DFT results

rocksalt zirconium(III) nitride by PBEsol → mean density of states in a window of roughly ±0.2 eV centred on EF 0.324 states/eV per atom, Fermi velocity averaged over the Fermi surface 10.42 10⁵ m/s, Voigt–Reuss–Hill shear modulus 157.9 GPa, Young's modulus (Voigt–Reuss–Hill average) 396.5 GPa, second-order elastic constant C11 583.4 GPa, second-order elastic constant C12 113.5 GPa; vs experiment: shear modulus 160 GPa, Young's modulus 510 GPa (fcc), C11 471 GPa (rock salt), C12 88 GPa (rock salt)
Pd2CuIn (space group P-6m2) by r2SCAN+D3(BJ) → mean density of states in a window of roughly ±0.2 eV centred on EF 0.369 states/eV per atom, Fermi velocity averaged over the Fermi surface 7.045 10⁵ m/s
tantalum diphosphide (space group P6/mmm) by SCAN → mean density of states in a window of roughly ±0.2 eV centred on EF 0.582 states/eV per atom, Fermi velocity averaged over the Fermi surface 7.525 10⁵ m/s
CoPd, (11-20) film, about 8 Å thick by PBE → mean density of states in a window of roughly ±0.2 eV centred on EF 1.137 states/eV per atom, spin polarization P close to the Fermi level -83.93 %, maximum local spin moment 2.005 Bohr magnetons
yttrium hypocarbide (space group R-3m), +1.5% equibiaxial strain in (0001) by LDA → mean density of states in a window of roughly ±0.2 eV centred on EF 0.976 states/eV per atom, Fermi velocity averaged over the Fermi surface 2.137 10⁵ m/s, energy relative to the unstrained structure 6.251 meV/atom, average in-plane stress (tensile positive) 2.795 GPa
dhcp metallic silver, under 2.5 GPa pressure by r2SCAN → mean density of states in a window of roughly ±0.2 eV centred on EF 0.262 states/eV per atom, Fermi velocity averaged over the Fermi surface 14.24 10⁵ m/s, direction-averaged ωp 9.215 eV, Drude plasma frequency for light polarized in the basal plane 9.171 eV, Drude plasma energy ħω_p along the c axis 9.302 eV, mean ρ0 × λ over crystal directions 8.527 10⁻¹⁶ Ω m²; vs experiment: Ag (Fm-3m) at ambient pressure: plasma energy 9 eV (approximate, Drude plasma energy), plasma energy 9.01 eV (from infrared optical properties), plasma energy 9.2 eV (Drude plasma energy)
alpha-elemental tin by PBEsol (remark: doubtful) → mean density of states in a window of roughly ±0.2 eV centred on EF 0.068 states/eV per atom
rhombohedral elemental antimony (space group R-3m), under 0.5 GPa pressure by r2SCAN (remark: doubtful) → mean density of states in a window of roughly ±0.2 eV centred on EF 0.094 states/eV per atom
cadmium monoxide (space group Fm-3m), under 6 GPa pressure by BLYP → mean density of states in a window of roughly ±0.2 eV centred on EF 0.036 states/eV per atom
body-centered cubic molybdenum by r2SCAN → mean density of states in a window of roughly ±0.2 eV centred on EF 0.565 states/eV per atom, Fermi velocity averaged over the Fermi surface 8.281 10⁵ m/s, direction-averaged ωp 8.665 eV, mean ρ0 × λ over crystal directions 6.246 10⁻¹⁶ Ω m²; vs experiment: plasma energy 5.78 eV (from infrared Drude fit, optical); Mo (Im-3m): product of resistivity and mean free path 6.2 10⁻¹⁶ Ω m² (film, 295 K, by Fuchs' model, Fuchs-Sondheimer fit of resistivity against thickness)
rocksalt indium monophosphide (space group Fm-3m) by PBEsol → mean density of states in a window of roughly ±0.2 eV centred on EF 0.525 states/eV per atom, Fermi velocity averaged over the Fermi surface 7.479 10⁵ m/s, direction-averaged ωp 6.699 eV, mean ρ0 × λ over crystal directions 9.617 10⁻¹⁶ Ω m²
MoWC2 (space group P-3m1) by LDA → mean density of states in a window of roughly ±0.2 eV centred on EF 0.326 states/eV per atom